With PET-OMAD-S (machine-learned potential), we obtain for monoclinic Y2TaNbO8 [#5] an average linear thermal expansion coefficient at 300 K of 7.761 ppm/°C, a Grüneisen constant γ at 300 K of 1.357, an isobaric heat capacity C_p at T = 300 K of 231.6 J/(mol K) and a standard entropy at 298.15 K of 229.3 J/(mol K).

With PBEsol, we obtain for Mg2CuAgSb2 [P-4m2] an average linear thermal expansion coefficient at 300 K of 16.15 ppm/°C, a Grüneisen constant γ at 300 K of 1.813, an isobaric heat capacity C_p at T = 300 K of 147.36 J/(mol K) and a standard entropy at 298.15 K of 220.20 J/(mol K).

Calculations on Pt [Fm-3m] with PBEsol yield an average linear thermal expansion coefficient at 300 K of 8.270 ppm/°C, a Grüneisen constant γ at 300 K of 2.572, an isobaric heat capacity C_p at T = 300 K of 25.79 J/(mol K) and a standard entropy at 298.15 K of 40.69 J/(mol K). Experiment gives Pt (Fm-3m) a linear thermal expansion coefficient of 8.9 10⁻⁶/K (298 K, bulk), a Grüneisen parameter of 2.54 (derived from expansion, compressibility and heat capacity), a heat capacity of 25.4 J/(mol K) (fcc) and a standard entropy of 9.95 cal/(mol K) (Ag type (fcc), 298 K).

With PBEsol, we obtain for AlB3P4 [Cm] an average linear thermal expansion coefficient at 300 K of 2.502 ppm/°C, a Grüneisen constant γ at 300 K of 0.482, an isobaric heat capacity C_p at T = 300 K of 135.92 J/(mol K) and a standard entropy at 298.15 K of 110.72 J/(mol K).

Calculations on hexagonal molybdenum monoarsenide (MoAs) [#187] with r²SCAN yield an average linear thermal expansion coefficient at 300 K of 6.327 ppm/°C, a Grüneisen constant γ at 300 K of 1.540, an isobaric heat capacity C_p at T = 300 K of 46.56 J/(mol K) and a standard entropy at 298.15 K of 54.16 J/(mol K).

Calculations on tetragonal Zr4Si4SeS3 [#107] with PET-OMAD-S (machine-learned potential) yield an average linear thermal expansion coefficient at 300 K of 8.787 ppm/°C, a Grüneisen constant γ at 300 K of 1.513, an isobaric heat capacity C_p at T = 300 K of 269.5 J/(mol K) and a standard entropy at 298.15 K of 293.4 J/(mol K).

With PBEsol, we obtain for M'-lutetium tantalate (LuTaO4) [#13] an average linear thermal expansion coefficient at 300 K of 9.263 ppm/°C, a Grüneisen constant γ at 300 K of 1.436, an isobaric heat capacity C_p at T = 300 K of 115.68 J/(mol K) and a standard entropy at 298.15 K of 122.04 J/(mol K).

With PBEsol, we obtain for B1 gallium nitride (GaN) an average linear thermal expansion coefficient at 300 K of 12.85 ppm/°C, a Grüneisen constant γ at 300 K of 2.513, an isobaric heat capacity C_p at T = 300 K of 41.48 J/(mol K) and a standard entropy at 298.15 K of 40.14 J/(mol K). Experiment gives GaN (P63mc) a linear thermal expansion coefficient of 5.6 10⁻⁶/K (single crystal, substrate), a heat capacity of 36 J/(mol K) and a standard entropy of 36.4 J/(mol K) (at 298 K, by low-temperature heat-capacity calorimetry).